Experimental results

By experiment, one obtains for K2ZnP4H8O16 (P-1, 31 atoms per cell, 292 K, diffraction) a unit cell volume of 356 Å³.
Measurements on CH7O2N6SF5 (P-1, 44 atoms per cell, 293 K, diffraction) yield a unit cell volume of 445 Å³.
By experiment, one obtains for SiO2 (low-cristobalite, P41212, Z = 4) a unit cell volume of 171 Å³.
By experiment, one obtains for H8C5S2N2O5F6 (P212121, Z = 4, 100 K, diffraction) a unit cell volume of 1280 Å³.
By experiment, one obtains for CsAgF3 (I4/mcm, 20 atoms per cell, powder, X-ray diffraction) a unit cell volume of 359 Å³.
By experiment, one obtains for Sr5Ge3 (I4/mcm, 32 atoms per cell, 298 K, diffraction) a unit cell volume of 1040 Å³.
Measurements on Eu(OH)3 (P63/m, 14 atoms per cell, single crystal, single-crystal XRD) yield a unit cell volume of 128 Å³.
By experiment, one obtains for C6H7O4Br (P-1, 36 atoms per cell, 170 K, diffraction) a unit cell volume of 392 Å³.
Measurements on TiGe2 (Fddd, Z = 8, powder XRD) yield a unit cell volume of 382 Å³.
Measurements on Fe3C (Pnma, Z = 4, diffraction) yield a unit cell volume of 154 Å³.
Measurements on Ba3SrNb2O9 (P63/mmc, 30 atoms per cell, diffraction) yield a unit cell volume of 490 Å³.
Measurements on YAu2Si2 (ThCr2Si2 type, I4/mmm, 10 atoms per cell, X-ray powder diffraction) yield a unit cell volume of 182 Å³.
Measurements on NdPt5 (P6/mmm, 6 atoms per cell, diffraction) yield a unit cell volume of 109 Å³.
Measurements on WNi4 (D1a, I4/m, Z = 2) yield a unit cell volume of 117 Å³.
Measurements on LiCN (Pnma, 12 atoms per cell, diffraction) yield a unit cell volume of 212 Å³.
Measurements on Tl2S (carlinite, R3, hexagonal axes, Z = 27) yield a unit cell volume of 2310 Å³.